IrCoMg (Imma) was studied in r²SCAN, where its unscreened plasma energy of free electrons equals 4.81 eV, its least unscreened plasma energy over polarisations equals 4.02 eV, its lowest plasmon equals 13.00 eV, its plasmonic quality −ε1/ε2 at 633 nm equals 0.18, its sunlight absorbed by an opaque piece equals 37 % and its daylight through a 10 nm film equals 18 %.

Within r2SCAN+rVV10 with HSE06 band edges, a film of Ti5Si3(10-10) [P63/mcm] on Ba2OTe(001) [P4/nmm] (remark: this method failed a lab check: a barrier's change between two metals on one substrate) is found to have an electron barrier of -0.103 eV and a hole barrier of 2.52 eV.

Within r2SCAN+SOC, a neutral Sn monovacancy (10-fold site) in Sn3Ni2 (P63/mmc) (periodic cell with 30 atoms) is found to have a density of states within about 0.4 eV of the Fermi level of 0.415 states/eV per atom.

Experiment gives VAg3O4 (C2/c) a static permittivity of 13 (polycrystal, 92% dense, 298 K, AC impedance spectroscopy). alpha-VAg3O4 was studied in r²SCAN, where its static dielectric constant equals 10.4.

Hf3Ge(100) [P42/n] deposited on CaHCl(001) [P4/nmm] was studied in r2SCAN+rVV10, where its shortest distance across equals 2.51 Å and its interface dipole equals 0.56 eV.

La4GeTeS2 (P2/m) was studied in r2SCAN+rVV10, where its band centre from the Fermi level (filled shells, S 3p) equals -4.37 eV.

SnCs2F3Br (I4mm) was studied in r²SCAN, where its density equals 4.102 g/cm³, its mean distance to the nearest neighbour equals 2.695 Å, its lattice constant a equals 4.525 Å, its lattice constant c equals 20.62 Å and its mean distance from the F site to its first shell of neighbours equals 2.243 Å.

In3Ir2Zr2Hf (Amm2) was studied in r²SCAN, where its bulk modulus equals 138 GPa.

CsDy(SO4)2 (P-3) was studied in r²SCAN, where its distance to the next conduction band equals 0.12 eV, its hole mass equals 11 m_e, its hole density of states mass equals 19 m_e and its effective density of valence states at 300 K equals 2.1e+21 per cm³.

Hole transport in high-temperature clinoenstatite (MgSiO3) (C2/c) was studied in HSE06 with spin–orbit coupling, where its Seebeck coefficient at 300 K (doping 1e+18 per cm³) equals 672 μV/K, its Seebeck coefficient at 300 K (doping 1e+19 per cm³) equals 474 μV/K, its Seebeck coefficient at 300 K (doping 1e+20 per cm³) equals 278 μV/K and its Seebeck coefficient at 300 K (doping 1e+21 per cm³) equals 106 μV/K.

NdKSe2 (R-3m) was studied in r²SCAN, where its volume equals 30.9 Å³/atom.

CsCl-type RhIn (Pm-3m) (-1% biaxial strain in the (001) plane) was studied in GGA-PBEsol, where its lowest optical phonon at the zone centre (negative if imaginary) equals 174.3 cm⁻¹.

SrAg2Zn (Cmcm) was studied in r²SCAN, where its interband ε2 (3 eV) equals 3.1 and its interband ε2 (5 eV) equals 3.0.

Zr2ON2 (Pnma) was studied in r²SCAN, where its electron mass (along a) equals 0.59 m_e, its electron mass (along c) equals 0.62 m_e and its electron mass (along b) equals 1.3 m_e.

Within HSE06, RbY3C5N10 (C2/c) is found to have a calculated band gap of 4.40 eV.

Within r2SCAN with spin–orbit coupling, Pt2Pd8Ni (C2/m) is found to have an orbital moments (spins along [−0.30 0 1], Ni) of 0.080 μB, an orbital moments (spins along [−0.30 0 1], Pt) of 0.145 μB and an orbital moments (spins along b, Pt) of 0.138 μB.